r2SCAN+U predicts that the (22-1) surface of CaMnSi2O6 (C2/c) has a surface formation energy of 1.09 J/m^2. r2SCAN+rVV10 gives CH3O3PPb (R-3) an energy above the hull (EAH) of 22 meV per atom, a cohesive energy of 4.55 eV/atom, a ρ of 3.97 g cm⁻³ and a ΔH_f (incl. SOC) of -1.194 eV/atom. r2SCAN+rVV10 shifted to the HSE06 gap predicts that rhombohedral LiPmTe2 (R-3m) has a n_∞ of 2.79, a high-frequency dielectric constant ε_∞ of 7.76, a n(589 nm) of 3.22, an optical anisotropy Δn in the long-wavelength limit of 0.118, an optical birefringence at 589 nm of 0.223 and an E_onset (direct absorption, α = 1/μm) of 2.65 eV. r2SCAN meta-GGA predicts that SrIrGe (P213) has a bare conduction-electron plasma energy E_p of 3.42 eV, a lowest plasmon excitation energy of 12.97 eV, a solar absorptance of an opaque sample of 50 %, a VLT (10 nm film) of 28 % and a mean imaginary part of the interband dielectric function from 800 to 2500 nm of 16. r2SCAN+U gives orthorhombic UVO5 (Pbcm) (for T = 600 K) an intragrain lattice thermal conductivity along a for a grain size of 100 nm of 4.1 W/(m·K), a κ_L along b in a single 100 nm grain of 1.7 W/(m·K) and an intragrain lattice thermal conductivity along c for a grain size of 100 nm of 3.2 W/(m·K). r2SCAN+rVV10 gives orthorhombic Tl2US4 (Pbam) a conduction-band effective mass of 3.30 m_e. r2SCAN meta-GGA predicts that SrZnGe (P-6m2) has a principal component of the electric field gradient at the strontium site of -2.08 ×10²¹ V/m², a η_Q(Sr) of 0.00, a magnitude of the Sr quadrupole coupling constant of 15.4 MHz, a highest Sr NQR frequency of 2.56 MHz, a principal component of the electric field gradient at the zinc site of 8.98 ×10²¹ V/m² and a η_Q(Zn) of 0.00. HSE06 hybrid DFT gives monoclinic Na3La2NpSe6 (C2/m) a calculated bandgap energy of 2.17 eV. HSEsol gives L12 Mn3Ge (ε_biax = +2% in the (001) plane) (remark: doubtful) a wavenumber of the lowest-lying optical phonon at the Brillouin zone centre (negative if imaginary) of 143.5 cm^-1. r2SCAN+U gives orthorhombic MnAl2O4 (Imma) (for T = 300 K) a phonon frequency at which cumulative κ_lat reaches 50% of the total of 94 cm^-1 and a phonon frequency at which cumulative κ_lat reaches 90% of the total of 284 cm^-1. r2SCAN meta-GGA gives layered perovskite Sr2RuO4 (I4/mmm) a bare conduction-electron plasma energy E_p of 2.50 eV, a minimum principal-axis bare plasma energy ħω_p,min of 0.52 eV, a lowest plasmon excitation energy of 1.34 eV, an above-plasmon transparency window width of 0.86 eV, a solar absorptance of an opaque sample of 73 % and a VLT (10 nm film) of 82 %. Experimentally, it has a plasma energy of 3.4 eV (in the basal plane, the total of two Drude terms, at 290 K, by reflectivity and ellipsometry, on a single crystal). r2SCAN + SOC predicts that electrons in La3Ga5HfO14 (P321) has a max. power factor/τ (T = 300 K) of 2.7 ×10¹⁰ W/(m K² s), a max. power factor/τ (T = 600 K) of 7.4 ×10¹⁰ W/(m K² s) and a max. power factor/τ (T = 900 K) of 13 ×10¹⁰ W/(m K² s).